For Ta, the first ionization energy is 728 kJ/mol.

What is the first ionization energy of Cr? It is 653 kJ/mol.